zinc blende ZnS (space group No. 216) was studied in r2SCAN, where its κ$_{lat}$ along the a axis at room temperature from the phonon Boltzmann equation in r2SCAN equals 36.10 W/m·K, its b-axis κ$_l$ at room temperature obtained by solving the BTE with the r²SCAN functional equals 36.10 W/m·K, its c-axis lattice thermal conductivity at room temperature from the Boltzmann transport equation with r2SCAN equals 36.10 W/m·K, its κ-weighted median phonon MFP (r2SCAN, BTE, 300 K) equals 290.8 nm, its direction-averaged phonon thermal conductivity of the isotopically pure crystal at room temperature from the Boltzmann transport equation with r2SCAN equals 40.66 W/m·K and its four-phonon scattering rate of heat-carrying phonons normalized to their total rate at room temperature (Boltzmann equation, r2SCAN functional) equals 18.6 %. Experimentally, it has a thermal conductivity of 27 W/(m K) (300 K) and a thermal conductivity of 27 W/(m K) (cubic, single crystal, undoped).
Within r2SCAN, Bi1 Mg1 O3 (space group No. 146) is found to have a κ$_{lat}$ along the a axis at room temperature from the phonon Boltzmann equation in r2SCAN of 3.50 W/m·K, a b-axis κ$_l$ at room temperature obtained by solving the BTE with the r²SCAN functional of 3.50 W/m·K, a c-axis lattice thermal conductivity at room temperature from the Boltzmann transport equation with r2SCAN of 3.61 W/m·K, a κ-weighted median phonon MFP (r2SCAN, BTE, 300 K) of 55.5 nm, a direction-averaged phonon thermal conductivity of the isotopically pure crystal at room temperature from the Boltzmann transport equation with r2SCAN of 3.54 W/m·K and a four-phonon scattering rate of heat-carrying phonons normalized to their total rate at room temperature (Boltzmann equation, r2SCAN functional) of 5.6 %.
Within r2SCAN, CuBe3AlO5 (space group P3m1) is found to have a κ$_{lat}$ along the a axis at room temperature from the phonon Boltzmann equation in r2SCAN of 115.66 W/m·K, a b-axis κ$_l$ at room temperature obtained by solving the BTE with the r²SCAN functional of 115.66 W/m·K, a c-axis lattice thermal conductivity at room temperature from the Boltzmann transport equation with r2SCAN of 34.32 W/m·K, a κ-weighted median phonon MFP (r2SCAN, BTE, 300 K) of 52.8 nm, a direction-averaged phonon thermal conductivity of the isotopically pure crystal at room temperature from the Boltzmann transport equation with r2SCAN of 90.96 W/m·K and a four-phonon scattering rate of heat-carrying phonons normalized to their total rate at room temperature (Boltzmann equation, r2SCAN functional) of 5.2 %.
Within r2SCAN, KDyTe2 (space group R-3m) is found to have a κ$_{lat}$ along the a axis at room temperature from the phonon Boltzmann equation in r2SCAN of 3.25 W/m·K, a b-axis κ$_l$ at room temperature obtained by solving the BTE with the r²SCAN functional of 3.25 W/m·K, a c-axis lattice thermal conductivity at room temperature from the Boltzmann transport equation with r2SCAN of 1.57 W/m·K, a κ-weighted median phonon MFP (r2SCAN, BTE, 300 K) of 17.2 nm, a direction-averaged phonon thermal conductivity of the isotopically pure crystal at room temperature from the Boltzmann transport equation with r2SCAN of 2.74 W/m·K and a four-phonon scattering rate of heat-carrying phonons normalized to their total rate at room temperature (Boltzmann equation, r2SCAN functional) of 13.6 %.
Within r2SCAN, FeSi-type RuSi (space group No. 198) is found to have a κ$_{lat}$ along the a axis at room temperature from the phonon Boltzmann equation in r2SCAN of 15.96 W/m·K, a b-axis κ$_l$ at room temperature obtained by solving the BTE with the r²SCAN functional of 15.96 W/m·K, a c-axis lattice thermal conductivity at room temperature from the Boltzmann transport equation with r2SCAN of 15.96 W/m·K, a κ-weighted median phonon MFP (r2SCAN, BTE, 300 K) of 72.1 nm, a direction-averaged phonon thermal conductivity of the isotopically pure crystal at room temperature from the Boltzmann transport equation with r2SCAN of 16.63 W/m·K and a four-phonon scattering rate of heat-carrying phonons normalized to their total rate at room temperature (Boltzmann equation, r2SCAN functional) of 3.0 %.
α-GaTe was studied in r²SCAN+rVV10, where its κ$_{lat}$ along the a axis at room temperature from the phonon Boltzmann equation in r2SCAN equals 2.22 W/m·K, its b-axis κ$_l$ at room temperature obtained by solving the BTE with the r²SCAN functional equals 10.20 W/m·K, its c-axis lattice thermal conductivity at room temperature from the Boltzmann transport equation with r2SCAN equals 2.76 W/m·K, its κ-weighted median phonon MFP (r2SCAN, BTE, 300 K) equals 66.0 nm, its direction-averaged phonon thermal conductivity of the isotopically pure crystal at room temperature from the Boltzmann transport equation with r2SCAN equals 5.49 W/m·K and its four-phonon scattering rate of heat-carrying phonons normalized to their total rate at room temperature (Boltzmann equation, r2SCAN functional) equals 8.5 %. Experimentally, it has a thermal conductivity of 8 W/(m K) (single crystal, 300 K, laser flash).
Within r²SCAN+rVV10, Ba1 S4 Sn3 (space group No. 6) is found to have a κ$_{lat}$ along the a axis at room temperature from the phonon Boltzmann equation in r2SCAN of 1.01 W/m·K, a b-axis κ$_l$ at room temperature obtained by solving the BTE with the r²SCAN functional of 1.53 W/m·K, a c-axis lattice thermal conductivity at room temperature from the Boltzmann transport equation with r2SCAN of 0.92 W/m·K, a κ-weighted median phonon MFP (r2SCAN, BTE, 300 K) of 10.9 nm, a direction-averaged phonon thermal conductivity of the isotopically pure crystal at room temperature from the Boltzmann transport equation with r2SCAN of 1.16 W/m·K and a four-phonon scattering rate of heat-carrying phonons normalized to their total rate at room temperature (Boltzmann equation, r2SCAN functional) of 17.2 %.
Within r²SCAN+rVV10, W3MoS8 (space group P-6m2) is found to have a κ$_{lat}$ along the a axis at room temperature from the phonon Boltzmann equation in r2SCAN of 184.19 W/m·K, a b-axis κ$_l$ at room temperature obtained by solving the BTE with the r²SCAN functional of 184.19 W/m·K, a c-axis lattice thermal conductivity at room temperature from the Boltzmann transport equation with r2SCAN of 1.75 W/m·K, a κ-weighted median phonon MFP (r2SCAN, BTE, 300 K) of 370.3 nm, a direction-averaged phonon thermal conductivity of the isotopically pure crystal at room temperature from the Boltzmann transport equation with r2SCAN of 164.50 W/m·K and a four-phonon scattering rate of heat-carrying phonons normalized to their total rate at room temperature (Boltzmann equation, r2SCAN functional) of 4.0 %.
Within r²SCAN+rVV10, K2ZnSnTe4 (space group I-42m) is found to have a κ$_{lat}$ along the a axis at room temperature from the phonon Boltzmann equation in r2SCAN of 1.02 W/m·K, a b-axis κ$_l$ at room temperature obtained by solving the BTE with the r²SCAN functional of 1.02 W/m·K, a c-axis lattice thermal conductivity at room temperature from the Boltzmann transport equation with r2SCAN of 2.57 W/m·K, a κ-weighted median phonon MFP (r2SCAN, BTE, 300 K) of 21.8 nm, a direction-averaged phonon thermal conductivity of the isotopically pure crystal at room temperature from the Boltzmann transport equation with r2SCAN of 1.56 W/m·K and a four-phonon scattering rate of heat-carrying phonons normalized to their total rate at room temperature (Boltzmann equation, r2SCAN functional) of 11.2 %.
As1 B1 O5 Pb1 (space group No. 144) was studied in r2SCAN, where its κ$_{lat}$ along the a axis at room temperature from the phonon Boltzmann equation in r2SCAN equals 0.70 W/m·K, its b-axis κ$_l$ at room temperature obtained by solving the BTE with the r²SCAN functional equals 0.70 W/m·K, its c-axis lattice thermal conductivity at room temperature from the Boltzmann transport equation with r2SCAN equals 2.20 W/m·K, its κ-weighted median phonon MFP (r2SCAN, BTE, 300 K) equals 2.3 nm, its direction-averaged phonon thermal conductivity of the isotopically pure crystal at room temperature from the Boltzmann transport equation with r2SCAN equals 1.22 W/m·K and its four-phonon scattering rate of heat-carrying phonons normalized to their total rate at room temperature (Boltzmann equation, r2SCAN functional) equals 20.1 %.
Within r²SCAN+rVV10, Cd7 Hg1 Te8 (space group No. 216) is found to have a κ$_{lat}$ along the a axis at room temperature from the phonon Boltzmann equation in r2SCAN of 1.79 W/m·K, a b-axis κ$_l$ at room temperature obtained by solving the BTE with the r²SCAN functional of 1.79 W/m·K, a c-axis lattice thermal conductivity at room temperature from the Boltzmann transport equation with r2SCAN of 1.79 W/m·K, a κ-weighted median phonon MFP (r2SCAN, BTE, 300 K) of 38.1 nm, a direction-averaged phonon thermal conductivity of the isotopically pure crystal at room temperature from the Boltzmann transport equation with r2SCAN of 1.80 W/m·K and a four-phonon scattering rate of heat-carrying phonons normalized to their total rate at room temperature (Boltzmann equation, r2SCAN functional) of 33.0 %.
Ge1 Mg3 N4 Sr1 (space group No. 8) was studied in r2SCAN, where its κ$_{lat}$ along the a axis at room temperature from the phonon Boltzmann equation in r2SCAN equals 7.37 W/m·K, its b-axis κ$_l$ at room temperature obtained by solving the BTE with the r²SCAN functional equals 12.98 W/m·K, its c-axis lattice thermal conductivity at room temperature from the Boltzmann transport equation with r2SCAN equals 6.35 W/m·K, its κ-weighted median phonon MFP (r2SCAN, BTE, 300 K) equals 44.9 nm, its direction-averaged phonon thermal conductivity of the isotopically pure crystal at room temperature from the Boltzmann transport equation with r2SCAN equals 8.94 W/m·K and its four-phonon scattering rate of heat-carrying phonons normalized to their total rate at room temperature (Boltzmann equation, r2SCAN functional) equals 5.0 %.